We ran HSE on MoNi (Pmma) and found that its volume is 12.7 Å³/atom.

We ran r2SCAN+rVV10 on RbGdCuTe3 (Cmcm) and found that its electrons per atom (filled shells, Rb 4p) is 6.0, its band centre from the Fermi level (filled shells, Rb 4p) is -10.93 eV, its electrons per atom (filled shells, Gd 5d) is 2.1, its electrons per atom (filled shells, Gd 4f) is 7.1, its band centre from the Fermi level (filled shells, Gd 4f) is -4.80 eV and its electrons per atom (filled shells, Cu 3d) is 9.7.

We ran r2SCAN+U on Mg3NiV4P16O48 (P2) and found that its density is 3.06 g/cm³ and its energy above competing phases is 11 meV/atom.

We ran r2SCAN+U on MgFeAlO4 (P4122) and found that its distance to the next valence band of its spin is 0.00 eV.

We ran r²SCAN on Ca3ZnO4 (Cmmm) and found that its electron mass (along c) is 0.37 m_e, its electron mass (along a) is 0.38 m_e and its electron mass (along b) is 0.39 m_e.

When CdGa2Cl4 (Pbam) is calculated with r2SCAN+rVV10 shifted to the HSE06 gap, the onset of direct absorption at 1 per μm is 3.43 eV, the theoretical onset above band gap is 0.03 eV, the onset of direct absorption at 10 per μm is 4.19 eV, the direct absorption at 589 nm is 0.00 per μm and the efficiency of an ideal solar cell 0.5 μm thick by direct absorption is 1.5 %.

We ran r2SCAN+rVV10 on Na3Sr2EuBiSb2 (Amm2) and found that its nearest neighbours (Na–Bi) is 3.14 Å, its nearest neighbours (Na–Sb) is 3.15 Å, its nearest neighbours (Eu–Bi) is 3.42 Å and its nearest neighbours (Sr–Sb) is 3.46 Å.

When C9H7I2Mo (P-1) is calculated with r2SCAN+rVV10, the field gradient Vzz (Mo) is 9.81 ×10²¹ V/m², the field gradient's asymmetry (Mo) is 0.62, the quadrupole coupling size (Mo) is 5.22 MHz and the highest NQR line (Mo) is 1.47 MHz.

When delafossite silver aluminate (R-3m) ((0001) biaxial strain, ε_∥ = +1.6%, ε_⊥ = 0) is calculated with r²SCAN, the energy relative to the unstrained cell is 6.531 meV/atom and the mean in-plane stress, positive in tension is 6.076 GPa.

We ran r²SCAN on barium aluminum niobate (Fm-3m) (remark: doubtful) and found that its electron effective mass is 1.07 m_e.

We ran GGA-PBEsol on AlIn3NP3 (Cm) (+1.2% shear strain between [100] and [010]) (remark: without LO-TO splitting) and found that its highest zone-center phonon is 651 cm-1.

When dicalcium germanide (Pnma) is calculated with revTPSS, the volume is 27.6 Å³/atom. In the lab, Ca2Ge (P63mc) shows a volume of 31.39 Å³/atom (diffraction).

When Sb2Ga2S5Se (C2) is calculated with SevenNet-l3i5 (machine-learned potential), the bulk modulus is 14 GPa.

When Cu2AsTeSe2 (Cmc21) is calculated with r²SCAN, the permittivity at 633 nm (ε1) is 9.3 and the permittivity at 633 nm (ε2) is 9.1.

We ran r2SCAN+rVV10 on C12H8Cl2FeO4S8 (P-1) and found that its hole mass (at 9° from a) is 0.32 m_e, its hole mass (at 19° from b) is 1.4 m_e and its hole mass (normal to the ab plane) is 14 m_e.

When RbBrCl2 (R-3m) ((0001) biaxial strain, ε_∥ = +2%, ε_⊥ = 0) is calculated with HSE, the mean distance to the nearest neighbour is 2.655 Å, the shortest distance from Br to its first shell of neighbours is 2.383 Å and the longest distance from Br to its first shell of neighbours is 2.383 Å.

When ScZrNiRu (F-43m) is calculated with r²SCAN, the magnetic moment is 0.00 μB/atom.

When a N_{O} center in SrGa2Ge2O8 (P21/c) (at (0.26, 0.63, 0.0) on a 4e lattice site) is calculated with r2SCAN with HSE06 band edges (remark: further charges may be stable), the zero phonon line (hole capture at charge -1) is 3.01 eV, the relaxation energy (hole capture at charge -1) is 1.33 eV, the mean phonon energy (hole capture at charge -1) is 52 meV, the lower bound on the Huang Rhys factor (hole capture at charge -1) is 25.5, the classical barrier to nonradiative capture (hole capture at charge -1) is 0.53 eV and the emission peak if radiative (hole capture at charge -1) is 1.68 eV.

We ran DD-RSH-CAM on a Ni_{Li} center in lithium tantalate (Pnma) (remark: further charges may be stable) and found that its transition level above valence band (+3/+2) is 0.06 eV, its transition level below conduction band (+3/+2) is 5.37 eV, its transition level above valence band (+2/+1) is 0.88 eV and its transition level below conduction band (+2/+1) is 4.55 eV.

We ran r²SCAN on Ag8ZnGa2 (C2/m) and found that its field gradient Vzz (Zn) is -0.54 ×10²¹ V/m², its field gradient's asymmetry (Zn) is 1, its quadrupole coupling size (Zn) is 1.60 MHz, its highest NQR line (Zn) is 0.424 MHz, its field gradient Vzz (Ga) is -2.24 ×10²¹ V/m² and its field gradient's asymmetry (Ga) is 0.17.

When a (102) slab of silver sulfite (P21/c) is calculated with r²SCAN, the surface energy is 0.28 J/m2.

When Sc4Ag (I4/mmm) is calculated with r²SCAN, the reflectance (450 nm) is 43 %, the reflectance (550 nm) is 50 %, the reflectance (633 nm) is 47 % and the reflectance (650 nm) is 48 %.

We ran r2SCAN + spin-orbit coupling on CsKTiSeS2 (C2/m) and found that its valence spin splitting is 0.00 meV, its valence spin splitting coefficient α is 0.00 eV Å, its conduction spin splitting is 0.00 meV and its conduction spin splitting coefficient α is 0.00 eV Å.

When holes in 3R-molybdenum disulfide (R3m) is calculated with r2SCAN + spin-orbit coupling (remark: The undoped crystal's own electrons and holes change the coefficient by 10 μV/K or more up to 10¹⁸ per cm³ at 900 K, and the second set's often at heavier doping and lower temperature too. Those values hang on the gap, and on giving electrons and holes the same relaxation time. r2SCAN usually makes a gap too narrow. HSE06 gives these bands a gap of 1.41 eV), the highest power factor over relaxation time (with a coefficient of at least 100 microvolt per K, 900 K) is 19 ×10¹⁰ W/(m K² s).

We ran HSE on Sr2TmBiO6 (R-3) (remark: 4f levels left out) and found that its theoretical least direct gap is 4.04 eV, its theoretical band gap with spin-orbit coupling is 3.84 eV and its theoretical least direct gap with spin-orbit coupling is 4.06 eV.

We ran r2SCAN+rVV10 on P42/mnm SnO2(100) on an I41/amd NbBO4(110) substrate and found that its work of separation is 1.77 J/m², its shortest distance across is 1.97 Å and its interface dipole is 0.22 eV.

We ran r²SCAN on Au4InSb (P2/c) and found that its states at the Fermi level per eV per atom of its element (Au 5d) is 0.10, its states at the Fermi level per eV per atom of its element (In 5s) is 0.13, its states at the Fermi level per eV per atom of its element (In 5p) is 0.38, its states at the Fermi level per eV per atom of its element (Sb 5s) is 0.045 and its states at the Fermi level per eV per atom of its element (Sb 5p) is 0.64.

When electrons in Zn2In2S5 (P63mc) is calculated with r2SCAN + spin-orbit coupling (remark: The undoped crystal's own electrons and holes change the coefficient by 10 μV/K or more up to 10¹⁸ per cm³ at 600 K and up to 10¹⁹ at 900 K, and the second set's often at heavier doping and lower temperature too. Those values hang on the gap, and on giving electrons and holes the same relaxation time. r2SCAN usually makes a gap too narrow. HSE06 gives these bands a gap of 0.85 eV), the Seebeck coefficient at 300 K (doping 1e+18 per cm³) is -284 μV/K, the Seebeck coefficient at 300 K (doping 1e+19 per cm³) is -121 μV/K and the Seebeck coefficient at 300 K (doping 1e+20 per cm³) is -28 μV/K.

When GeNO2 (Pm) is calculated with HSE06+D3(BJ), the theoretical widest gap near the Fermi level is 4.982 eV and the theoretical gap between filled and empty levels is 4.982 eV.

We ran r²SCAN on Sc3MgRu2 (P4/mmm) and found that its mean interband ε2 from 800 to 2500 nm is 27.

We ran r2SCAN+rVV10 on Pnma Ni3B(001) on Cmmm Ta5B6(010) and found that its shortest distance across is 1.76 Å.

We ran GGA-PBEsol on a (100) film of PdAg4Sn (around 9 Å in thickness, indices relative to the ordered structure's axes, outermost Ag exchanged for Ni) and found that its work function is 4.80 eV.